ScZrAl (I4mm, No. 107) by r2SCAN → density of states within about 0.2 eV of the Fermi level 0.729 states/eV per atom, mean Fermi velocity 3.471 10⁵ m/s, shear modulus (Hill average) 43.33 GPa, Young's modulus (Hill average) 111.6 GPa, elastic constant C11 145.7 GPa, elastic constant C12 32.81 GPa
Rb2Li2GeO4 (P-1) by r2SCAN shifted to the HSE06 gap → onset of direct absorption at 1 per μm 5.70 eV, calculated onset above band gap 0.41 eV, onset of direct absorption at 10 per μm 6.36 eV, direct absorption at 589 nm 0.00 per μm, efficiency of an ideal solar cell 0.5 μm thick by direct absorption 0.0 %
(110) olivine iron phosphate surface, outermost layer a half-occupied layer of O, subsurface Fe, a half-occupied layer of O and P, from the bulk band edges by r2SCAN+U → surface electron affinity 5.78 eV
Sr3Zn2In4 (C2/m) by r2SCAN → mean Bader charge (Sr) 1.35 e, mean Bader charge (Zn) -0.47 e, mean Bader charge (In) -0.78 e
VRuAs (F-43m, No. 216) by HSE06 → calculated smallest direct gap 1.933 eV
Sr4Fe3RuO12 (P4/mmm), (001) surface, ending in Fe2O4 over Sr2O2 by r2SCAN → work function 5.98 eV
LaAg6Sn6 (Immm, No. 71) by r2SCAN → electrons per atom (filled shells, La 5d) 2.4, band centre from the Fermi level (filled shells, La 5d) -2.62 eV, electrons per atom (filled shells, La 4f) 0.2, band centre from the Fermi level (filled shells, La 4f) -1.34 eV, electrons per atom (filled shells, Ag 4d) 9.8, band centre from the Fermi level (filled shells, Ag 4d) -5.36 eV
strontium hexafluorotitanate (R-3m, No. 166) by mTASK → calculated smallest direct gap 6.081 eV
As3AuO6 (C2/m, No. 12), under an applied pressure of 2 GPa by r2SCAN → calculated band gap 0.46 eV
YNi4Al (F-43m, No. 216) by r2SCAN → mean Bader basin volume (Y) 13.3 Å³, mean Bader basin volume (Ni) 13.8 Å³, mean Bader basin volume (Al) 12.2 Å³
Tl2SCl6 (Immm, No. 71) by PET-MAD-S 1.6 (machine-learned potential) → lowest optical phonon at the zone centre (negative if imaginary) 38.78 cm⁻¹
AcAlMoO6 (P312, No. 149) by r2SCAN → volume 13.3 Å³/atom
Cs3Tl3PbBr8 (R-3m) by r2SCAN+rVV10 shifted to the HSE06 gap → refractive index at 589 nm (across c) 1.93, refractive index at 589 nm (along c) 1.91
PbZrV2O8 (P-3m1) by r2SCAN → electron mass (in the ab plane) 1.1 m_e, electron mass (along c) 13 m_e
double perovskite Sr2CaTeO6 by r2SCAN → mean on site force constant (Sr) 106 N/m, mean on site force constant (Ca) 177 N/m, mean on site force constant (Te) 762 N/m, mean on site force constant (O) 198 N/m
Na2RhH2F8 (C2/m, No. 12) by r2SCAN → mean Bader basin volume (Na) 8.1 Å³, mean Bader basin volume (Rh) 10.6 Å³, mean Bader basin volume (H) 0.9 Å³, mean Bader basin volume (F) 14.7 Å³
(111) Ba2MgUO6 surface (Fm-3m, No. 225), outermost layer a half-occupied layer of Mg, subsurface BaO3 by r2SCAN → surface energy 1.06 J/m2
Ag3Te2Cl2 (C2/m, No. 12) by r2SCAN+rVV10 → nearest neighbours (Ag–Cl) 2.68 Å, nearest neighbours (Te–Te) 2.72 Å
Ba2FeInO6 (P4/mmm, No. 123) by r2SCAN+U → site moments (Fe) 3.24 μB
(100) LaPdGa6 surface (P4/mmm, No. 123), outermost layer 4 Ga, subsurface LaPdGa2 by r2SCAN → work function 4.67 eV
cadmium chromium sulfide thiospinel by OFR2 → magnetic moment 0.86 μB/atom [lab value: saturation moment per atom = 0.8286 μB (single crystal, 4.5 K, SQUID magnetometry at 1 T)]
C16H15N3 (P-1, No. 2) by r2SCAN+rVV10 → volume 8.7 Å³/atom
wurtzite-derived Mg2SbN3, V_Sb by r2SCAN with HSE06 band edges → zero phonon line (electron capture at charge +2) 1.87 eV, relaxation energy (electron capture at charge +2) 0.62 eV, mean phonon energy (electron capture at charge +2) 52 meV, lower bound on the Huang Rhys factor (electron capture at charge +2) 12.0, classical barrier to nonradiative capture (electron capture at charge +2) 0.62 eV, emission peak if radiative (electron capture at charge +2) 1.24 eV
MgNi3Ga2 (P6/mmm, No. 191) by r2SCAN → field gradient Vzz (Mg) 3.60 ×10²¹ V/m², field gradient's asymmetry (Mg) 0.00, quadrupole coupling size (Mg) 17.3 MHz, highest NQR line (Mg) 5.20 MHz, field gradient Vzz (Ni) -2.18 ×10²¹ V/m², field gradient's asymmetry (Ni) 0.90